Calculated properties

* MnRuO4 (space group P21/c): r²SCAN+U calculated direct gap Eg^dir 0.56 eV
* AgAl3As2Se2 (space group P-4m2): hybrid DFT (HSE06) largest principal value of the lattice thermal conductivity tensor at 300 K (HSE06, phonon BTE) 4.14 W m-1 K-1
* U2Rh2Sn (space group P4/mbm), +4.5% biaxial strain in the (001) plane: DFT (PBEsol) unit cell dimension a 7.870 Å, c-axis lattice parameter 3.288 Å, density ρ 13.05 g/cc, average nearest-neighbour interatomic distance 2.828 Å, distance from uranium to the closest atom in its first coordination shell 2.767 Å, d_max from U to its first coordination shell 2.890 Å [experimental value: unstrained U2Rh2Sn (P4/mbm): a = 7.534 Å (X-ray diffraction)]
* HgBe3S3Se (space group R3m): DFT (r2SCAN) lowest ω_opt(Γ) (< 0 if imaginary) 35.78 cm-1
* Ni3In2Se2 (space group R-3m): DFT (r2SCAN) Drude plasma frequency 3.2 eV, root-mean-square Fermi velocity 0.35 ×10⁶ m/s, ħω_ln 13 meV, α²F(ω)/ω-weighted RMS phonon energy 17 meV, product λ⟨ω²⟩ of electron-phonon coupling strength and mean-square phonon energy 94 meV², λ-weighted median phonon energy 11 meV
* SrP7 (space group P21/c): DFT (r2SCAN) electron effective mass 0.92 m_e
* CuS2(100) [Pa-3]/SrMg2Bi2(0001) [P-3m1] interface: r²SCAN+rVV10 (remark: this method failed a lab check: work of separation) ideal work of separation (W_sep) 0.82 J m⁻²
* NaClO4·2H2O (space group P-1): r²SCAN+rVV10 and r²SCAN dimensionless Fröhlich coupling strength for electrons 3.73, electron polaron binding energy 193 meV, e⁻ polaron eff. mass 1.3 m_e, Fröhlich polaron coupling constant for holes 18.0, mean longitudinal optical phonon energy 49 meV
* non-crystalline silicon aluminum hafnium oxynitride (Al/(Si+Al+Hf) = 0.35, Hf/(Si+Al+Hf) = 0.29, N/(N+O) = 0.2): r²SCAN+rVV10 (remark: a learned potential made the glass) high-frequency dielectric constant 3.42, static relative permittivity 10.2
* HoMg(110) [Pm-3m]/RuAs2(010) [Pnnm] interface: r²SCAN+rVV10 (remark: this method failed a lab check: work of separation) ideal work of separation (W_sep) 2.66 J m⁻²
* La2Zn6In (space group P-3m1): DFT (r2SCAN) unscreened plasma energy of the conduction electrons 4.16 eV, lowest unscreened intraband plasma energy over electric-field directions 3.95 eV, first (lowest) plasmon energy 12.32 eV, −ε1/ε2 at 633 nm 0.39, solar absorptance of an opaque sample 34 %, luminous transmittance T_lum for a 10 nm thin film 22 %
* Y3Sc2S7 (space group Cm): DFT (r2SCAN) single-crystal elastic constant C11 134 GPa, single-crystal elastic constant C12 54.3 GPa, single-crystal elastic constant C13 61.8 GPa, single-crystal elastic constant C22 170 GPa, single-crystal elastic constant C23 46.7 GPa, single-crystal elastic constant C33 148 GPa
* CdF2·H2O (space group P21): r²SCAN+rVV10 density ρ 4.50 g/cc, cohesion energy 3.54 eV/atom
* Rb2Se(110) [Fm-3m]/LiC(011) [Immm], coincidence cell 2: r²SCAN+rVV10 with HSE06 band edges valence band discontinuity ΔEv (positive if higher in the film) 1.83 eV, conduction band discontinuity ΔEc (positive if higher in the film) -0.181 eV
* Nb2CrMn (space group P4/mmm): DFT (r2SCAN) Re(ε) at 633 nm 12, optical dielectric constant (imaginary part, 633 nm) 36
* SiO2 (silicon dioxide) (space group Cc): DFT (r2SCAN) (remark: without LO-TO splitting) highest-frequency Γ mode without LO–TO splitting 1251 cm-1 [experimental value: SiO2 (P42/mnm): highest zone-centre phonon 966.2 cm⁻¹ (Raman)]